DFT results

HSE06 run on SnGa2Te (I-42d), under uniaxial strain of -1.5% in the [100] direction finished: calculated band gap = 0.6 eV
r2SCAN+D3(BJ) run on C8H18N2Se4 (C2/m) finished: hole mass (harmonic mean over directions) = 2.330 m_e
r²SCAN run on Rh3Ho2Ge5 (Ibam) finished: states at the Fermi level = 0.44 per eV per atom
r²SCAN run on SnAu3Mg5 (P6_3/mcm) finished: plasma frequency = 5.04 eV, rms Fermi velocity = 8.03 ×10⁵ m/s, resistivity times mean free path = 17.1 ×10⁻¹⁶ Ω m², lowest plasma frequency = 4.85 eV, highest plasma frequency = 5.39 eV, resistivity times mean free path along best axis = 15.3 ×10⁻¹⁶ Ω m²
rev-vdW-DF2 run on SnZrTe4 (Cmc2_1) finished: net magnetic moment = 0.0 μB per atom
r2SCAN+rVV10 with HSE06 band edges run on half-Heusler BiPdLa, substitutional Sn on the Bi site, Δμ at the growth limit of lowest defect ΔHf finished: formation energy with Fermi level in mid gap = -0.03 eV
r²SCAN run on GaPtNi (Pnma) finished: states at Fermi level with spin-orbit coupling = 0.49 per eV per atom
r2SCAN+rVV10 run on Fm-3m Li2Te(111) on Cmc21 BaMgF4(010) finished: work of separation = 0.61 J/m², shortest distance across = 1.85 Å, interface dipole = 0.55 eV
HISS+SOC run on chalcopyrite silver aluminium selenide, at a pressure of 2 GPa finished: calculated band gap = 2.8 eV [observed: AgAlSe2 (I-42d) at ambient pressure: band gap = 2.7 eV (powder, diffuse reflectance)]
r2SCAN with spin–orbit coupling run on NbMnNi2 (P4/mmm) finished: orbital moments (spins along c, Nb) = -0.018 μB, orbital moments (spins along c, Ni) = 0.007 μB, orbital moments (spins along a, Ni) = 0.006 μB
r²SCAN run on Nb2Se (C2/m) finished: formation energy = -0.6 eV per atom
PET-MAD-S 1.6 (machine-learned potential) run on Pt3Hf5 (P-4m2), using the Ti5Pt3 cell parameters finished: lowest optical phonon at the zone centre (negative if imaginary) = 96.02 cm⁻¹
r2SCAN shifted to the HSE06 gap run on cesium hexafluoroosmate(V) (R-3) finished: refractive index at 589 nm (across c) = 1.59, refractive index at 589 nm (along c) = 1.60
r²SCAN run on SnBe2SiP4 (I-4) finished: lattice thermal conductivity along a at 300 K by the Boltzmann equation in r2SCAN = 46.22 W/(m K), lattice thermal conductivity along b at 300 K by the Boltzmann equation in r2SCAN = 46.22 W/(m K), lattice thermal conductivity along c at 300 K by the Boltzmann equation in r2SCAN = 36.87 W/(m K), free path beyond which half of the heat is carried at 300 K by the Boltzmann equation in r2SCAN = 511.7 nm, mean lattice thermal conductivity with one isotope of each element at 300 K by the Boltzmann equation in r2SCAN = 47.44 W/(m K), share of the heat-carrying phonons' scattering that is by four-phonon collisions at 300 K by the Boltzmann equation in r2SCAN = 4.6 %
r²SCAN run on Sc5PtCu4 (P4/mmm) finished: interband ε2 (3 eV) = 6.8, interband ε2 (5 eV) = 11
r²SCAN run on Pt2USi2 (C2/m) finished: sizes of spin moments (with spin-orbit coupling, U) = 2.17 μB
SOGGA11 run on Sn4GeSe5 (I4) (remark: doubtful: it includes the strain energy of another functional's geometry) finished: formation energy = -0.3 eV per atom
r²SCAN run on Zr6SiTe2 (P-62m) finished: electrons per atom (filled shells, Te 5p) = 4.2, band centre from the Fermi level (filled shells, Te 5p) = -5.32 eV
r²SCAN run on zeta-Zn13Fe(100) surface, outermost layer Zn, subsurface 2 Zn finished: moment within spheres of topmost atoms (Fe) = 2.40 μB
r2SCAN+rVV10, harmonic run on RbPt2Te3 (R-3m) finished: lowest phonon among the waves that double the cell (negative if imaginary) by r2SCAN = 18 cm⁻¹, highest phonon at Γ without the LO shift by r2SCAN = 188 cm⁻¹, lowest optical phonon at Γ (negative if imaginary) by r2SCAN = 44 cm⁻¹, mean phonon frequency by r2SCAN = 115 cm⁻¹, zero-point energy by r2SCAN = 21.4 meV per atom, ratio of the lowest phonon gap's upper edge to its lower (1 if there is no gap) by r2SCAN = 1
GGA-PBEsol run on CoIr (Pm-3m) (remark: not the ground state) finished: formation energy = 0.3 eV per atom
r²SCAN run on Zn2InTeO6 (C2/c) finished: electron mass (at 18° from [10−1]) = 1.0 m_e, electron mass (along b) = 2.6 m_e, electron mass (at 13° from [101]) = 2.7 m_e
PET-MAD (a learned potential that was trained on r2SCAN), at its own relaxed structure and not DFT's run on orthorhombic germanium selenide finished: formation energy = -0.2 eV per atom [observed: formation enthalpy = -50.3 kJ/mol (298.15 K, fluorine combustion calorimetry)]
PET-MAD-S 1.6 (machine-learned potential) run on TaSi3C2Ge2 (P-4m2) (remark: without LO-TO splitting) finished: highest zone-center phonon frequency = 866 cm⁻¹
r²SCAN run on AuPd2 (C2/c) finished: net magnetic moment = 0.1 μB per atom
r²SCAN run on MoW2Sc(001) surface (P4/nmm) finished: surface energy = 0.8 J/m²
HSE06 run on manganese(II) sulfate (P-1) finished: sizes of the largest moments within atomic spheres (Mn) = 4.29 μB [observed: MnSO4 (Cmcm): ordered moment = 4.8 μB (for Mn, 4.2 K, neutron powder diffraction)]
r²SCAN run on Pd4MoNb (Pmmm) finished: states at the Fermi level per eV per atom of its element (Nb 4d) = 0.87, states at the Fermi level per eV per atom of its element (Mo 4d) = 1.20, states at the Fermi level per eV per atom of its element (Pd 4d) = 0.29
r²SCAN run on Nb2Ru3Ga (P4/mmm), 99Ru Mössbauer spectrum finished: mean isomer shift against Ru metal = -0.19 mm/s
r2SCAN with HSE06 band edges run on CaTi2O5 (Pbam), interstitial Ca, in the growth that favours it most (remark: further charges may be stable) finished: formation energy with Fermi level at valence band top (charge +2) = -3.61 eV
r²SCAN run on Al2B3 (R-3m) finished: net magnetic moment = 0.0 μB per atom
r²SCAN run on neptunium disilicide (I4_1/amd) finished: states at Fermi level with spin-orbit coupling = 0.77 per eV per atom